- Ba<sub>2</sub>YCoO<sub>5</sub> (P2<sub>1</sub>): r2SCAN+U maximum integrated spin magnetization within an atomic sphere 2.70 μB, stabilization energy of the best altermagnetic state over the best competing magnetic state -60 meV per magnetic atom
- VMnRu<sub>2</sub> (P4/mmm): r2SCAN maximum integrated spin magnetization within an atomic sphere 3.76 μB
- orthorhombic RbFeCl₃·2H₂O (Pcca, No. 54): r2SCAN+U maximum integrated spin magnetization within an atomic sphere 3.47 μB, stabilization energy of the best altermagnetic state over the best competing magnetic state -0.1 meV per magnetic atom; vs experiment: RbFeCl3(H2O)2 (phase not stated): ordered moment 3.9 μB (for Fe, neutron diffraction)
- FeAuZn (P4/nmm): r2SCAN maximum integrated spin magnetization within an atomic sphere 2.83 μB
- Gd<sub>2</sub>YTaO<sub>7</sub> (Cmcm): r2SCAN maximum integrated spin magnetization within an atomic sphere 6.83 μB, stabilization energy of the best altermagnetic state over the best competing magnetic state -0.9 meV per magnetic atom
- RbCmSe2 (R-3m): r2SCAN+rVV10 maximum integrated spin magnetization within an atomic sphere 6.77 μB
- Sc<sub>5</sub>Co<sub>4</sub>Au (P4/mmm): r2SCAN maximum integrated spin magnetization within an atomic sphere 1.29 μB
- RbMgPuSe3 (Cmcm): r2SCAN+rVV10 maximum integrated spin magnetization within an atomic sphere 4.82 μB, stabilization energy of the best altermagnetic state over the best competing magnetic state -3.1 meV per magnetic atom
- Ag<sub>5</sub>PuBr<sub>12</sub> (C2/m): r2SCAN+rVV10 maximum integrated spin magnetization within an atomic sphere 4.14 μB
- Hg3Ni3PdO8 (C2/m): r2SCAN+U maximum integrated spin magnetization within an atomic sphere 1.68 μB
- CrCuGa<sub>2</sub> (P4/mmm): r2SCAN maximum integrated spin magnetization within an atomic sphere 3.04 μB
- NiBr<sub>2</sub> (R-3m): r2SCAN+U+rVV10 maximum integrated spin magnetization within an atomic sphere 1.62 μB; vs experiment: ordered moment 2 μB (for Ni)